CaPbTi₂O₆ (Amm2), neutral Tiᵢ center, 40-atom supercell, referenced to the pure elements / r2SCAN (remark: doubtful: it includes the strain energy of another functional's geometry) / defect formation energy: 2.7 eV
interface of GaAs with AlₓGa₁₋ₓAs (x = 0.625) grown on Al₀.₆₂₅Ga₀.₃₇₅As(001) / HSE06 + SOC / E_c(Al₀.₆₂₅Ga₀.₃₇₅As) - E_c(GaAs): 0.313 eV / E_v(GaAs) - E_v(Al₀.₆₂₅Ga₀.₃₇₅As): 0.373 eV / calculated band gap of GaAs: 1.283 eV / calculated band gap of Al₀.₆₂₅Ga₀.₃₇₅As: 1.969 eV
Y₃CoAlS₇ (P6₃) / r2SCAN shifted to the HSE06 gap / high-frequency dielectric constant ε_∞: 6.19
Pt3B2 (R-3c) / Eliashberg theory (on r2SCAN's linear response, with PBEsol's spin-orbit correction) / Sommerfeld coefficient γ (r2SCAN, SOC-corrected where applicable): 1.92 mJ/(mol K²) / anisotropic Eliashberg Tc with the r2SCAN functional (incl. SOC correction, if any): 0.0 K / electron-phonon coupling constant λ: 0.23 / superconducting transition temperature from isotropic Eliashberg theory: 0.0 K / λ × mean-squared phonon energy from r2SCAN (SOC correction included, if any): 193 meV² / logarithmic average phonon frequency ω_log in r2SCAN, including any spin-orbit correction: 15.2 meV
K₂LiPaTe₄ (P2/m) / r2SCAN+rVV10 / principal component of the electric field gradient at the lithium site: 0.01 ×10²¹ V/m² / EFG asymmetry parameter η at the Li site: 0.27 / modulus of the lithium nuclear quadrupole coupling e²Qq/h: 0.0094 MHz / highest NQR transition frequency for Li: 0.0048 MHz / principal component of the electric field gradient at the protactinium site: -23.0 ×10²¹ V/m² / EFG asymmetry parameter η at the Pa site: 0.52
La2Au4Ga3Sb (P-4m2) / r2SCAN / electronic DOS at the Fermi energy: 0.43 per eV per atom
Fe₅Sn (Cmmm) / r2SCAN / density of states within about 0.2 eV of the Fermi energy: 0.572 states/eV per atom / degree of spin polarisation around E_F: -44.22 % / maximum local spin moment: 2.829 μ_B
SrPt2Sn2 (C2/m) / r2SCAN / hyperbolic spectral bandwidth Δ(ħω): 0.00 eV / mean imaginary part of the interband dielectric function from 800 to 2500 nm: 28
Hf₂ZrPd₉ (P4/mmm) / r2SCAN / unscreened Drude plasma frequency ħω_p: 2.34 eV / unscreened plasma energy (minimum over polarisation directions): 1.94 eV / lowest plasmon energy: 9.68 eV / total solar absorptance of an opaque surface: 45 % / visible light transmittance of a 10 nm film: 9 % / hyperbolic spectral bandwidth Δ(ħω): 0.00 eV
RbCdPdBr₆ (C2) / r2SCAN+rVV10 shifted to the HSE06 gap / calculated absorption onset energy minus bandgap: 0.05 eV / E_onset (direct absorption, α = 10/μm): 2.55 eV / direct contribution to the absorption coefficient at 589 nm: 0.027 per μm / ideal solar conversion efficiency of a 0.5 micron thick PV cell without phonon-assisted absorption: 17.2 %
Ga5P3Se3 (Pmm2), P on Se's site, site 2h at 0.5 0.34 0.73 / r2SCAN with HSE06 band edges (remark: further charges may be stable) / E(0/-) - E_VBM: 0.38 eV / E_CBM - E(0/-): 1.22 eV
TlPrTe2 (R-3m), holes / HSE06 / thermopower at 900 K for a doping level of 1e+18 cm⁻³: 427 μV/K / thermopower at 900 K for a doping level of 1e+19 cm⁻³: 251 μV/K / thermopower at 900 K for a doping level of 1e+20 cm⁻³: 102 μV/K
Sc₂PtAuGe₂ (P3m1) / PBEsol + SOC / a-axis plasma energy: 3.8 eV / ħω_p,c: 2.9 eV
Y₂GaP (Cmcm) / r2SCAN / net magnetization: 0.0 Bohr magnetons per atom
CaTm₅MgS₈ (Immm) / PBEsol / f-electron excitation energy to the unoccupied bands in the Hubbard-I approximation: 5.8 eV
Ca₂AuSb (Fm3̄m), Te_Sb center / DD-RSH-CAM / E(+/0) - E_VBM: 0.18 eV / E_CBM - E(+/0): 0.00 eV
Fe₃Ni₄Ga (I4/mmm), neutral Ni_Ga center, 32-atom supercell / r2SCAN / average outward breathing displacement of the defect's nearest neighbours: -0.034 angstrom / maximum host-atom displacement: 0.078 angstrom
HfPd5 (C2/m) / r2SCAN+rVV10 / net magnetization: 0.0 Bohr magnetons per atom
Sr2Sn (Pnma), self-trapped hole / r2SCAN (remark: no self-trapped carrier was found) / self-trapping energy: 0.00 eV
Nb₅C₄N (R3m) / isotropic Eliashberg theory in r2SCAN / superconducting transition temperature from isotropic Eliashberg theory: 16.6 K
InGaSTe (P3̄m1), nanosheet, 2-layer-thick film / rVV10 / cleavage energy: 0.4 J/m2
(1 1 2)-oriented HgBeSe₂ surface (P4̄m2) / r2SCAN+rVV10 / surface ionization potential: 5.7 eV
BaPtZn2Sn (I4mm) / r2SCAN (remark: metallic, and in good metals electrons carry most of the heat) / Pugh ratio (K/G): 2.96 / longitudinal wave speed c_L: 3.45 km/s / shear wave velocity: 1.66 km/s / Debye sound velocity v_D: 1.87 km/s / characteristic Debye temperature Θ: 195 K / glass limit of κ_lat: 0.46 W/mK
CuAu-type InCuS₂ / HSE06 / conduction-band effective mass: 0.15 m_0 [expt.: InCuS2 (I-42d): electron mass = 0.16 m_e]